DFT results

Formula; Space group; System; lab value; Method; Remark; Result
orthorhombic B14 Ca1 Mg1; Imma; vacancy on the magnesium sublattice, under the most favorable growth conditions for the defect; -; r2SCAN with HSE06 band edges; -; formation energy ΔEf with the Fermi level at the center of the bandgap 1.53 eV
tetragonal Ga2 Pd7 Sn1; I4/mmm; -; -; r2SCAN; -; "CIELAB lightness 81; CIE 1976 a* coordinate -1; CIELAB yellow-blue coordinate b* 2; chroma in the CIE L*a*b* colour space 2"
orthorhombic N2 Nb1 Y1; Pnma; (010) face, film thickness 4.9 Å; -; PET-OMAD-S (machine-learned potential); -; specific surface energy 2.03 J/m²
Co3Ge2; P-6m2; -; -; r2SCAN; -; net magnetic moment μ 0.00 μB per atom
LaNiCu11; P-1; neutral Ni-on-Cu antisite (next to 12 Cu, 1 La and 1 Ni), 26-atom cell; -; SG4; -; DOS within ~0.4 eV of EF 0.423 states/eV per atom
orthorhombic CoTeO3 (cobalt tellurite); Pbca; -; -; r2SCAN; -; net magnetic moment μ 0.00 μB per atom
tetragonal Li1 P1 Ru1; P4/nmm; -; -; PBEsol; -; "density 5.13 g/cm^3; density of states at the Fermi level 0.31 per eV per atom"
orthorhombic Al9 Cu4 Sc11; Cmmm; -; -; r2SCAN; -; "average QTAIM charge of Sc 1.39 e; average QTAIM charge of Cu -1.68 e; average QTAIM charge of Al -0.95 e"
amorphous Hf54Zr27Y10Si9 oxide; -; -; -; r2SCAN+rVV10; a learned potential made the glass; "minimum thermal conductivity κ_min at 300 K from the Cahill model 0.95 W/(m K); Cahill–Pohl κ_min in the high-temperature limit 1.1 W/(m K); longitudinal sound velocity 5.10 km s⁻¹; shear wave speed 2.64 km s⁻¹"
monoclinic C4 Ca3 Rh1; C2/m; -; -; r2SCAN; -; lowest Γ-point phonon frequency excluding acoustic modes (imaginary reported as negative) 65.21 cm-1
tetragonal Al2 Co2 Cu1 Ni1 Zr2; P-4m2; -; -; a learned potential, on a structure that the potential relaxed and DFT didn't; -; "volume of the MLFF-optimized structure without DFT optimization 14.20 Å³ per atom; E_f (MLIP energy and geometry, not DFT-relaxed) -0.488 eV/atom; MLP-predicted formation energy with respect to competing phases for a structure relaxed by the MLP only, without DFT 23 meV/atom"
orthorhombic Co3 Fe3 Si2; Pmmm; -; Fe1.5Co1.5Si (alloy, Fm-3m): saturation moment per atom = 1.405 μB (1.8 K, SQUID magnetometry); r2SCAN + SOC; -; "magnetic anisotropy constant K 0.16 MJ/m³; magnetocrystalline anisotropy (MCA) 0.014 meV per magnetic atom; μ₀H_a 0.27 T; hardness parameter κ 0.30; upper bound on (BH)_max 259 kJ/m³; spin magnetisation 1.47 T"
monoclinic Al7 Fe2 Mn2; C2/m; -; -; r2SCAN; -; net magnetic moment μ 0.80 μB per atom
amorphous Si54K30B16 oxide; -; -; -; r2SCAN+rVV10; a learned potential made the glass; "longitudinal sound velocity 3.99 km s⁻¹; shear wave speed 2.34 km s⁻¹"
CuMgNiF6; P42nm; -; -; r2SCAN+U; -; "absolute value of the nuclear quadrupole coupling constant of magnesium 4.90 MHz; highest pure quadrupole resonance frequency of magnesium 1.32 MHz; EFG Vzz (Ni) -3.72 ×10²¹ V/m²; EFG asymmetry parameter η at the Ni site 0.03; absolute value of the nuclear quadrupole coupling constant of nickel 14.6 MHz; highest pure quadrupole resonance frequency of nickel 7.28 MHz"
BaSr5Mg6; Cmmm; -; -; r2SCAN; -; "450 nm reflectance 58 %; 550 nm reflectance 60 %; 633 nm reflectance 51 %; 650 nm reflectance 51 %"
hexagonal Pb2 Pt1 Rh1 Ti2; P-6m2; -; -; rev-vdW-DF2; -; average volume per atom 18.1 Å³ per atom
Hf2AlSi; Amm2; -; -; r2SCAN; -; "mean Hf Bader volume 16.2 Å3; mean Al Bader volume 14.9 Å3; mean Si Bader volume 24.6 Å3"
orthorhombic Cr1 Ir4 V3; Cmmm; -; -; r2SCAN; -; average interband contribution to Im(ε) in the 800–2500 nm range 49
tetragonal Ag1 In6 La1; P4/mmm; -; -; r2SCAN; -; heat of formation -0.28 eV/atom
hexagonal CsAlF4 (cesium tetrafluoroaluminate); P-62m; -; -; r2SCAN; signs depend on the cell's orientation; linear electro-optic coefficient r11 -1.48 pm/V
tetragonal ordered Au2Te0.5Se2.5; I4/m; constrained to the Ag4TeSe5 lattice; -; SevenNet-l3i5 (machine-learned potential); without LO-TO splitting; ω_max(Γ) 170 cm-1
β-Ta; P42/mnm; at 300 K; -; r2SCAN; -; "median mean free path Λ of thermal energy carriers 41 nm; median group velocity of heat-carrying phonons 2.0 km s⁻¹; median heat-carrier lifetime 19 ps"
monoclinic B4C (boron carbide); Cm; hydrogen in an interstitial position; -; the study of a defect (r2SCAN, against HSE06's band edges); -; defect formation enthalpy at mid-gap EF under the growth conditions most favourable to the defect 2.42 eV